Task: estimate the rVV10 result for N (space group C2/c) (at 8 GPa).
Answer: lowest ω_opt(Γ) (< 0 if imaginary) 130.3 cm^-1

Q: What does r2SCAN give for ScNiRuP2 (space group I-4m2)?
A: The mean Bader basin volume V_Bader of Sc is 10.7 Å³, the mean Bader basin volume V_Bader of Ni is 11.1 Å³, the mean Bader basin volume V_Bader of Ru is 15.7 Å³ and the mean Bader basin volume V_Bader of P is 15.5 Å³.

Task: estimate the r2SCAN+rVV10 result for BaSr₂As₄ (space group Fdd2) (at 600 kelvin).
Answer: a-axis lattice thermal conductivity 0.79 W/m·K, κ_lat (b axis) 0.80 W/m·K and lattice part of the thermal conductivity along c 0.68 W/m·K

Q: What does rVV10 give for the neutral Hf self-interstitial (Hfᵢ) in ordered Hf₀.₅Zr₀.₅SSe (space group P2/m) (supercell size: 24 atoms, reference: pure elements) (remark: doubtful)?
A: The E_f is -1.26 eV.

Task: estimate the r2SCAN result for a neutral W vacancy (site 1 of 4) in TaW4MoN6 (space group P3m1) (48-atom cell, from the pure elements).
Answer: E_f 0.67 eV

Q: What does r2SCAN+rVV10 give for PbGdAuTe₃ (space group Cmcm)?
A: The net magnetic moment μ is 0.00 μB per atom.

Task: estimate the r2SCAN with HSE06 band edges result for a Mg-for-Y substitution (Mg(Y)) in YInF₆ (space group Fm3̄m) (remark: further charges may be stable).
Answer: ZPL (e⁻ capture at q = 0) 5.05 eV, relaxation energy E_rel (electron capture, initial charge 0) 2.07 eV, average phonon energy for electron capture in charge state 0 38 meV, Huang–Rhys factor S (lower bound, electron capture, q = 0) 54.3, configuration-coordinate crossing-point barrier for electron capture by the 0 charge state 1.07 eV and emission maximum assuming radiative electron capture by a center of charge 0 2.98 eV

Q: What does r2SCAN give for YPt3Ga6 (space group P21/m)?
A: The average QTAIM charge of Y is 1.74 e, the average QTAIM charge of Pt is -1.40 e and the average QTAIM charge of Ga is 0.41 e.

Q: What does r2SCAN give for Sr₃Sb₂O₈ (space group R3̄m)?
A: The effective mass of electrons is 0.40 mₑ.

Q: What does r2SCAN+U give for Ta₃W(PO₄)₆ (space group R3)?
A: The me* (∥ ab) is 6.1 mₑ and the c-axis electron effective mass is 6.1 mₑ.

Task: estimate the r2SCAN+rVV10 shifted to the HSE06 gap result for NpSe₂Cl₂ (space group C2/m).
Answer: long-wavelength refractive index 2.56, clamped-ion dielectric permittivity ε(∞) 6.54, RI at 589 nm 2.36, Δn (long-wavelength limit) 0.184, 589 nm birefringence 0.935 and threshold energy for direct absorption of 1 per micrometer 1.33 eV

Q: What does r2SCAN give for LaCu₈Al₄ (space group I4/mmm)?
A: The La 5d electron count per atom (filled states) is 2.6, the occupied La 5d band center relative to the Fermi level is -2.39 eV, the La 4f electron count per atom (filled states) is 0.2, the occupied La 4f band center relative to the Fermi level is -2.32 eV, the Cu 3d electron count per atom (filled states) is 9.7 and the occupied Cu 3d band center relative to the Fermi level is -3.25 eV.

Task: estimate the r2SCAN result for SrCa₂Zn₄ON₄ (space group R3m).
Answer: calculated band gap 1.38 eV

Q: What does r2SCAN with HSE06 band edges give for O vacancy in MgAl2O4 (space group Cmcm) (site 8f at 0 0.27 0.61) (remark: further charges may be stable)?
A: The E(+2/+1) - E_VBM is 3.55 eV, the E_CBM - E(+2/+1) is 3.57 eV, the E(+1/0) - E_VBM is 4.06 eV and the E_CBM - E(+1/0) is 3.06 eV.

Q: What does r2SCAN give for Sr₂Cu₁₆Zn (space group R3m)?
A: The mean Bader basin volume V_Bader of Sr is 17.1 Å³, the mean Bader basin volume V_Bader of Cu is 13.9 Å³ and the mean Bader basin volume V_Bader of Zn is 13.1 Å³.

Task: estimate the HSE06 result for calcium pyrotantalate (space group Imma).
Answer: ΔHf -3.13 eV/atom

Q: What does r2SCAN give for the (10-10) surface of Ta6MoN7 (space group P-6)?
A: The γ_surf is 2.81 J m-2.

Task: estimate the r2SCAN+rVV10 result for In₂HfI₆ (space group R3̄).
Answer: minimum hafnium–iodine bond distance d_min 2.84 angstrom and minimum indium–iodine bond distance d_min 3.42 angstrom

Q: What does r2SCAN+rVV10 give for HoCl₂F (space group Immm)?
A: The effective mass of electrons is 0.76 mₑ.

Task: estimate the r2SCAN result for Sr2Cu4SbAs3 (space group P-4m2).
Answer: interband ε2 at 0.5 eV 32, interband ε2 at 0.75 eV 21, interband ε2 at 1 eV 13, interband ε2 at 1.25 eV 6.7, interband ε2 at 1.5 eV 4.3 and interband ε2 at 2 eV 4.0

Task: estimate the r2SCAN+U result for Sr₂Cu₂TeO₆Br₂ (space group P2₁/c).
Answer: energy above hull (E_hull) 0.0 meV per atom, density 4.93 g/cm^3 and formation energy per atom including spin-orbit coupling -1.773 eV/atom

Task: estimate the r2SCAN result for ordered W₀.₅Mo₀.₅B₂ (space group Pmmn).
Answer: atomic volume 9.5 Å3/atom

Q: What does r2SCAN+rVV10 give for ordered HgSn₀.₅Si₀.₅P₂(1 1 4) (space group I4̄)?
A: The γ_surf is 0.79 J m-2.

Task: estimate the optB88-vdW result for the (001) surface of Sc5Sb4S (space group I4/mmm) (14.2 Å film).
Answer: electron work function 4.28 eV

Task: estimate the HSE06 result for N on S's site in CdZnS2 (space group Pmc21) (site 2b at 0.5 0.35 0.85).
Answer: E(0/-1) - E_VBM 0.63 eV and E_CBM - E(0/-1) 1.99 eV

Task: estimate the SevenNet-l3i5 (machine-learned potential) result for Sc2GeSe (space group R-3m) (+1.12% shear strain between [0001] and [1-100]).
Answer: lowest ω_opt(Γ) (< 0 if imaginary) 106.7 cm^-1

Task: estimate the r2SCAN result for Cr(SH)S (space group Pnma).
Answer: net magnetic moment μ 0.75 μB per atom

Task: estimate the r2SCAN result for Zr₆PdSb₂ (space group P6̄2m).
Answer: Zr 4d electron count per atom (filled states) 3.1, occupied Zr 4d band center relative to the Fermi level -1.70 eV, Pd 4d electron count per atom (filled states) 9.0, occupied Pd 4d band center relative to the Fermi level -4.24 eV, Sb 5s electron count per atom (filled states) 1.5 and occupied Sb 5s band center relative to the Fermi level -10.23 eV

Task: estimate the r2SCAN result for NbNiSb (space group Pnma).
Answer: interband ε2 at 3 eV 17 and interband ε2 at 5 eV 10

Q: What does optB88-vdW give for orthorhombic PdSe2 (space group Pbca)?
A: The calculated band gap is 0.00 eV.
Experiment gives it a band gap of 0.5 eV (layered pentagonal, optical transmission and reflection).

Q: What does r2SCAN give for the 121Sb Mössbauer spectrum of Au5ZnSb (space group P4/mmm)?
A: The isomer shift (IS) at the Sb site relative to InSb is -2.55 mm/s, the Sb quadrupole interaction eQV_zz is -3.20 mm/s, the principal component of the electric field gradient at the antimony site is 7.29 ×10²¹ V/m² and the Sb quadrupolar asymmetry parameter ηQ is 0.00.

Task: estimate the r2SCAN + spin-orbit coupling result for Sr₂BiFeO₆ (space group P2₁/c).
Answer: magnetocrystalline anisotropy constant 0.0085 MJ/m³ and magnetic anisotropy energy (MAE) 0.0070 meV per magnetic atom